Computed values

Crystal  Space group  Case  Theory  Remark  Result  observed
La14 Sc1 Sn1  P4/mmm  -  r²SCAN  -  shortest La–Sn distance 3.59 Å; shortest La–La distance 3.60 Å; shortest La–Sc distance 3.63 Å  -
rock-salt CdO  -  F atom occupying an O lattice site (FO)  r2SCAN with HSE06 band edges  Its formation energy is below zero at every Fermi level, so either the crystal takes up this defect in bulk, or a competing phase that would limit it isn't listed  (+/0) defect level above the top of the valence band 0.89 eV; (+/0) defect level below the bottom of the conduction band 0.01 eV  -
4H-SnS₂  -  Si atom occupying a Sn lattice site (SiSn), substitution level 1/8  rVV10  -  calculated widest DOS gap near the Fermi level EF 0.721 eV; calculated E_gap (HOMO-LUMO) 0.721 eV  undoped SnS2 (4-layer polytype, P63mc): band gap 2.22 eV (optical absorption)
C₁₄H₆K₂O₁₈Tb₂  P1̄  N atom occupying an O lattice site (NO), 2i site, fractional coordinates 0.48, 0.93, 0.21, in equilibrium with the competing phases the host would decompose into  r2SCAN+rVV10 with HSE06 band edges  further charges may be stable  ΔEf(q = +1) with the Fermi energy at the VBM -0.06 eV  -
Na3 Np1 Se8 Y3  R3̄m  -  r2SCAN+rVV10  -  hole effective mass mh* in the (001) plane 5.3 m_0; hole effective mass along the c axis 38 m_0  -
C2/m CuAl(001) on P-4m2 InGaAs2(100) [zincblende (110)]  -  -  r2SCAN+rVV10 with HSE06 band edges  this method failed a lab check: a barrier's change between two metals on one substrate  n-type SBH 0.00 eV; p-type SBH 0.56 eV  -
Cs2GaH3P4O14  P21/c  -  r²SCAN  -  single-crystal elastic constant C44 20.7 GPa; single-crystal elastic constant C55 21.0 GPa; single-crystal elastic constant C66 12.9 GPa; single-crystal elastic constant C15 -0.8 GPa; single-crystal elastic constant C25 8.4 GPa; single-crystal elastic constant C35 5.4 GPa  -
glassy HfO₂-Nb₂O₅-ZrO₂ (30.4 mol% ZrO₂ and 17 mol% Nb₂O₅, balance HfO₂)  -  -  r2SCAN+rVV10  a learned potential made the glass  mass density 6.976 g/cm3; E 132 GPa; cation coordination number (mean) 6.36; bond length averaged over all bonds 2.087 Å; energy of formation -3.43 eV atom⁻¹  -